First-principles data

When intermetallic ZrRuRh2 (P4/mmm, No. 123) is calculated with PBEsol+DMFT, the γ_el is 12.316 mJ/(mol K²).
We ran PBEsol+DMFT on intermetallic TiCoNiCu (P4mm, No. 99) and found that its γ_el is 7.416 mJ/(mol K²).
In the lab, NiSe2 (Pa-3) shows a Sommerfeld coefficient of 8.49 mJ/(mol K²) (by heat capacity). We ran PBEsol+DMFT on the nickel selenide NiSe2 (P-3m1, No. 164) and found that its γ_el is 3.411 mJ/(mol K²).
We ran PBEsol+DMFT on intermetallic Sc2CoIn (P4/mmm, No. 123) and found that its γ_el is 13.284 mJ/(mol K²).
When ordered Nb0.5Ta0.5B (Pmc21, No. 26) is calculated with PBEsol+DMFT, the γ_el is 1.006 mJ/(mol K²).
When YRhC (P42/mmc) is calculated with PBEsol+DMFT, the γ_el is 3.651 mJ/(mol K²).
We ran PBEsol+DMFT on TiW2TaSi4 (Pmm2) and found that its γ_el is 7.552 mJ/(mol K²).
When a (100) film of YMnFeGe2 (about 8 Å thick, with Cu for the outermost Mn) is calculated with PBEsol+DMFT, the γ_el is 35.930 mJ/(mol K²).
When the hafnium vanadium carbide HfV2C2 (P3m1, No. 156) (lattice fixed to that of HfTi2C2) is calculated with PBEsol+DMFT, the γ_el is 16.130 mJ/(mol K²).
When intermetallic Hf2MoPt (P4/mmm, No. 123) is calculated with PBEsol+DMFT, the γ_el is 6.744 mJ/(mol K²).
When the hafnium tungsten titanium telluride Hf2WTiTe8 (C2/m, No. 12) is calculated with PBEsol+DMFT, the γ_el is 18.95 mJ/(mol K²).
We ran PBEsol+DMFT on VSiGe (P3212, No. 153) and found that its γ_el is 7.014 mJ/(mol K²).
We ran PBEsol+DMFT on intermetallic SrMnHgGa2 (P4/mmm, No. 123) and found that its γ_el is 31.485 mJ/(mol K²).
We ran PBEsol+DMFT on the iron gold carbide Fe2AuC (C2/m, No. 12) and found that its γ_el is 85.28 mJ/(mol K²).
When Sr2CuO3 (Immm) (-1% biaxial strain in the (010) plane) is calculated with PBEsol+DMFT, the γ_el is 2.586 mJ/(mol K²).
We ran PBEsol+DMFT on intermetallic TaCrCoPt (P2/m, No. 10) and found that its γ_el is 16.032 mJ/(mol K²).
When ZrV3S3Se5 (Cm, No. 8) is calculated with PBEsol+DMFT, the γ_el is 53.12 mJ/(mol K²).
When intermetallic HfNbNi (Ima2, No. 46) is calculated with PBEsol+DMFT, the γ_el is 8.232 mJ/(mol K²).
When MoVS3Te (P3m1) is calculated with PBEsol+DMFT, the γ_el is 28.872 mJ/(mol K²).
We ran PBEsol+DMFT on WTi3CN2 (Imm2, No. 44) and found that its γ_el is 7.735 mJ/(mol K²).
We ran PBEsol+DMFT on intermetallic TiCdMg2 (P4/mmm, No. 123) and found that its γ_el is 20.864 mJ/(mol K²).
We ran PBEsol+DMFT on Ni9AuSn2 (P4/mmm) and found that its γ_el is 72.08 mJ/(mol K²).
We ran PBEsol+DMFT on intermetallic CoIr5Cu2Al6 (Pm, No. 6) and found that its γ_el is 21.99 mJ/(mol K²).
As measured, CaPd2Ge2 (I4/mmm) has a Sommerfeld coefficient of 8.8 mJ/(mol K²) (from 0.45 to 4.0 K, from the heat capacity, on a single crystal). When the calcium palladium germanide CaPd2Ge2 (I4/mmm, No. 139) is calculated with PBEsol+DMFT, the γ_el is 5.905 mJ/(mol K²).